Simulation summary

| Compound | Space group | System | Method | Remark | Result | expt. |
|---|---|---|---|---|---|---|
| Mg4Ag3Zn | R-3m | - | r²SCAN | - | energy above the hull (EAH) 16 meV per atom; cohesive energy (E_coh) 2.29 eV per atom; total DOS at the Fermi energy 0.26 per eV per atom; bare electronic specific heat coefficient γ 4.96 mJ/(mol K²); theoretical density 5.65 g/cc | - |
| Pd5Cu3 | Fmmm | - | r²SCAN | - | energy above the hull (EAH) 18 meV per atom; cohesive energy (E_coh) 4.10 eV per atom; total DOS at the Fermi energy 0.71 per eV per atom; bare electronic specific heat coefficient γ 13.44 mJ/(mol K²); theoretical density 10.91 g/cc | - |
| Sr(VO)2(PO4)2 | Fdd2 | - | r2SCAN+U | - | heat capacity at constant volume (50 K) 28 J/(mol K); heat capacity at constant volume (100 K) 94 J/(mol K); heat capacity at constant volume (200 K) 192 J/(mol K); heat capacity at constant volume (298 K) 249 J/(mol K); heat capacity at constant volume (600 K) 327 J/(mol K); heat capacity at constant volume (1000 K) 354 J/(mol K) | - |
| YCo2Ga3 | Cmcm | - | r2SCAN+DMFT at 600 K with a fixed double counting | - | magnetic-ion share of the DMFT DOS at the gap edge where that share is smaller (0 if gapless or if a wide band sets the gap) 0.00 %; electronic heat capacity coefficient by DMFT 10.44 mJ/(mol K²) | - |
| ScPtSi | Pnma | - | r²SCAN | - | energy above the hull (EAH) 0.0 meV per atom; cohesive energy (E_coh) 6.06 eV per atom; total DOS at the Fermi energy 0.37 per eV per atom; bare electronic specific heat coefficient γ 2.58 mJ/(mol K²); theoretical density 8.96 g/cc; energy of formation including the spin-orbit interaction -1.268 eV per atom | - |
| Ir4Si5 | P21/m | - | r²SCAN | - | heat capacity at constant volume (50 K) 42.3 J/(mol K); heat capacity at constant volume (100 K) 99.9 J/(mol K); heat capacity at constant volume (200 K) 167.4 J/(mol K); heat capacity at constant volume (298 K) 194.4 J/(mol K); heat capacity at constant volume (600 K) 216.0 J/(mol K); heat capacity at constant volume (1000 K) 221.4 J/(mol K) | - |
| Ni2Pt3 | P4/m | - | PBEsol, harmonic, at constant volume | - | constant-volume heat capacity at 298 K (PBEsol, harmonic approximation) 118.5 J/(mol K) | - |
| La2CF | R-3m | - | r²SCAN | - | energy above the hull (EAH) 4 meV per atom; cohesive energy (E_coh) 5.76 eV per atom; total DOS at the Fermi energy 0.37 per eV per atom; bare electronic specific heat coefficient γ 3.48 mJ/(mol K²); theoretical density 6.54 g/cc | - |
| NbPd2Te3 | P21/m | - | r2SCAN+rVV10 | - | energy above the hull (EAH) 13 meV per atom; cohesive energy (E_coh) 4.33 eV per atom; total DOS at the Fermi energy 0.47 per eV per atom; bare electronic specific heat coefficient γ 6.66 mJ/(mol K²); theoretical density 7.75 g/cc; energy of formation including the spin-orbit interaction -0.464 eV per atom | - |
| KV3O8 | P21/m | - | r²SCAN | - | heat capacity at constant volume (50 K) 40 J/(mol K); heat capacity at constant volume (100 K) 96 J/(mol K); heat capacity at constant volume (200 K) 174 J/(mol K); heat capacity at constant volume (298 K) 218 J/(mol K); heat capacity at constant volume (600 K) 270 J/(mol K); heat capacity at constant volume (1000 K) 288 J/(mol K) | - |
| TbPtGe | Pnma | - | r²SCAN | 4f levels left out | energy above the hull (EAH) 9 meV per atom; total DOS at the Fermi energy 0.41 per eV per atom; bare electronic specific heat coefficient γ 2.91 mJ/(mol K²); theoretical density 12.15 g/cc; energy of formation including the spin-orbit interaction -1.221 eV per atom | - |
| In3AsSb2 | P3m1 | - | r²SCAN | - | lowest optical-branch frequency at the BZ center (negative for an imaginary mode) 32.31 1/cm; mean linear expansion coefficient α at 300 K 6.069 ppm/K; average Grüneisen parameter at 300 K 0.711; isobaric heat capacity at 300 K 145.08 J/(mol K); S(298.15 K) 251.70 J/(mol K) | - |
| RuO2 | Pa-3 | - | PBEsol+DMFT | - | electronic specific-heat coefficient γ 9.489 mJ/(mol K²) | RuO2 (P42/mnm): Sommerfeld coefficient = 5.13 mJ/(mol K²) (from 1.1 to 10 K, from the heat capacity, on a single crystal) |
| NiPt3Au4 | R-3m | - | PBEsol+DMFT | - | electronic specific-heat coefficient γ 16.584 mJ/(mol K²) | - |
| Bi3O4Cl | C2/c | - | r²SCAN | - | heat capacity at constant volume (50 K) 64.0 J/(mol K); heat capacity at constant volume (100 K) 107.2 J/(mol K); heat capacity at constant volume (200 K) 151.2 J/(mol K); heat capacity at constant volume (298 K) 172.0 J/(mol K); heat capacity at constant volume (600 K) 191.2 J/(mol K); heat capacity at constant volume (1000 K) 196.8 J/(mol K) | - |
| Ru5Ga4Ge | P4/mmm | - | r²SCAN | - | energy above the hull (EAH) 4 meV per atom; cohesive energy (E_coh) 4.99 eV per atom; total DOS at the Fermi energy 0.77 per eV per atom; bare electronic specific heat coefficient γ 18.2 mJ/(mol K²); theoretical density 10.55 g/cc | - |
| OsCoSn4 | I422 | - | PBEsol+DMFT | - | electronic specific-heat coefficient γ 9.240 mJ/(mol K²) | - |
| YGa2Sn2 | Cmcm | - | r²SCAN | - | energy above the hull (EAH) 159 meV per atom; cohesive energy (E_coh) 3.57 eV per atom; total DOS at the Fermi energy 0.39 per eV per atom; bare electronic specific heat coefficient γ 4.60 mJ/(mol K²); theoretical density 6.87 g/cc; energy of formation including the spin-orbit interaction -0.304 eV per atom | - |
| PdBaAs | P-6m2 | - | GGA-PBEsol | - | lowest optical-branch frequency at the BZ center (negative for an imaginary mode) 83.66 1/cm; mean linear expansion coefficient α at 300 K 11.28 ppm/K; CTE perpendicular to c at 300 K 7.994 ppm/K; linear thermal expansivity along c at 300 K 17.84 ppm/K; average Grüneisen parameter at 300 K 1.373; isobaric heat capacity at 300 K 75.03 J/(mol K) | - |
| Ta3NbN4 | P-6m2 | - | PBEsol+DMFT | - | electronic specific-heat coefficient γ 0.648 mJ/(mol K²) | - |
| Na2NiRhO4 | P2/m | - | r2SCAN+U | - | energy above the hull (EAH) 0.0 meV per atom; total DOS at the Fermi energy 0.34 per eV per atom; bare electronic specific heat coefficient γ 6.40 mJ/(mol K²); theoretical density 5.39 g/cc | - |
| BaCeO3 | Pnma | - | r2SCAN, quasi-harmonic to first order, at constant pressure, with the electrons' part, if any | - | r2SCAN isobaric heat capacity at 300 K 112.0 J/(mol K) | heat capacity = 114.8 J/(mol K) (polycrystal, 298.15 K, adiabatic calorimetry) |
| Pt2Ni | I41/amd | (001) surface, 5.7 Å film | PBEsol+DMFT | - | electronic specific-heat coefficient γ 37.47 mJ/(mol K²) | - |
| PdPtZn2O4 | R-3m | superlattice with a 2 + 2 repeat | PBEsol+DMFT | - | electronic specific-heat coefficient γ 12.896 mJ/(mol K²) | - |